Tables give the electron affinity of Se as 2.02 eV. Tables give the electron affinity of F as 3.40 eV. What is the electron affinity of Nb? It is 0.92 eV. The measured electron affinity of Al is 0.43 eV. Be has no positive electron affinity: its atomic anion is unbound. For Mo, the electron affinity is 0.75 eV.